First-principles data

Q: What does r2SCAN give for Ta3Ni3B2P (space group P-62m)?
A: The cell volume per atom is 11.6 Å³/atom.

Q: What does r²SCAN+rVV10 give for CeO4Ti (space group I41/amd)?
A: The cell volume per atom is 13.9 Å³/atom.

Q: What does rev-vdW-DF2 give for rock-salt thallium bromide?
A: The cell volume per atom is 36.7 Å³/atom.
In the lab, TlBr (Pm-3m) shows a volume of 31.52 Å³/atom (diffraction).

Q: What does r2SCAN give for As2MoTi (space group Pmc21)?
A: The cell volume per atom is 16.7 Å³/atom.

Q: What does r²SCAN+rVV10 give for LaLuSe3 (space group Pnma)?
A: The cell volume per atom is 26.0 Å³/atom.

Q: What does r2SCAN give for C3LiN5Na4 (space group I4mm)?
A: The cell volume per atom is 12.4 Å³/atom.

Q: What does PET-OMAD-S+D3(BJ) (machine-learned potential) give for HfO4Sn (space group I41/amd)?
A: The cell volume per atom is 12.7 Å³/atom.

Q: What does LDA give for niccolite (nickel arsenide) (at 2 GPa)?
A: The cell volume per atom is 13.5 Å³/atom.
As measured, NiAs (P63/mmc) at ambient pressure has a volume of 14.07 Å³/atom (diffraction).

Task: estimate the r²SCAN+rVV10 result for AuNaTe2 (space group P21/c).
Answer: cell volume per atom 29.9 Å³/atom

Q: What does r2SCAN give for CdHgSe2 (space group R3m)?
A: The cell volume per atom is 29.3 Å³/atom.

Q: What does r2SCAN give for AsCs3F6 (space group C2/m)?
A: The cell volume per atom is 22.6 Å³/atom.

Q: What does r2SCAN give for Au4Zr (space group I4/m)?
A: The cell volume per atom is 18.0 Å³/atom.

Q: What does r2SCAN give for LaRu2Si2 (space group I4/mmm)?
A: The cell volume per atom is 17.9 Å³/atom.

Task: estimate the r²SCAN+rVV10 result for AsAuSi (space group Cc).
Answer: cell volume per atom 20.2 Å³/atom

Task: estimate the r2SCAN result for O2PtRb2 (space group Immm) (no spin).
Answer: cell volume per atom 18.2 Å³/atom

Task: estimate the LDA result for BMgNi3 (space group Pm-3m).
Answer: cell volume per atom 10.8 Å³/atom

Task: estimate the PBE result for As4PbRh6 (space group P-6m2).
Answer: cell volume per atom 16.1 Å³/atom

Q: What does r²SCAN+rVV10 give for Bi2GeTe4 (space group R3m)?
A: The cell volume per atom is 33.1 Å³/atom.
When Bi2GeTe4 (R-3m) is measured, the volume is 29.61 Å³/atom (diffraction).

Q: What does r2SCAN give for TaV2C2 (space group P63/mmc)?
A: The cell volume per atom is 11.1 Å³/atom.

Q: What does r2SCAN give for B10N2Zr7 (space group R-3m)?
A: The cell volume per atom is 10.7 Å³/atom.

Task: estimate the r2SCAN result for zinc-blende AlP (space group F-43m) (-2% biaxial strain in the (001) plane).
Answer: cell volume per atom 20.1 Å³/atom

Q: What does PBEsol give for w-boron nitride (at 6 GPa)?
A: The cell volume per atom is 5.8 Å³/atom.
In the lab, BN (F-43m) at ambient pressure shows a volume of 5.91 Å³/atom (diffraction).

Task: estimate the r²SCAN+rVV10 result for Cl5Fe2 (space group C2/m).
Answer: cell volume per atom 22.2 Å³/atom

Q: What does PBE give for NbRh (space group Pmma)?
A: The cell volume per atom is 15.9 Å³/atom.
As measured, NbRh (P4/mmm) has a volume of 15.38 Å³/atom (diffraction).

Task: estimate the r²SCAN+rVV10 result for K3In2Bi3 (space group Cmcm).
Answer: cell volume per atom 35.8 Å³/atom

Q: What does r2SCAN give for CaCuFe2O5 (space group Cmcm)?
A: The cell volume per atom is 10.5 Å³/atom.

Task: estimate the r2SCAN result for AlHf2LiN4 (space group I-4m2) (no spin).
Answer: cell volume per atom 10.4 Å³/atom

Task: estimate the PBEsol result for B2AsSb (space group P-4m2) (+1.2% biaxial strain in the (001) plane).
Answer: cell volume per atom 15.9 Å³/atom

Task: estimate the r2SCAN result for Sr10V6O25 (space group P-6).
Answer: cell volume per atom 15.9 Å³/atom

Task: estimate the r2SCAN result for Cs3(OH)3·2H2O (space group Amm2).
Answer: cell volume per atom 14.2 Å³/atom

Q: What does vdW-DF2 give for niobium oxide dichloride (space group C2)?
A: The cell volume per atom is 21.8 Å³/atom.

Q: What does r2SCAN give for Cr3Ga (space group Pm-3n)?
A: The cell volume per atom is 14.3 Å³/atom.
Experiment gives it a volume of 12.58 Å³/atom (diffraction).